inverse Heusler CoMn2Ge in F-43m ((001)-plane biaxial strain: -1.5%) was studied in DFT (LDA), where its net magnetic moment equals 0.7 μB per atom. Measurements on unstrained CoMn2Ge (F-43m) find a saturation moment per atom of 0.7475 μB (polycrystal, 5 K, SQUID).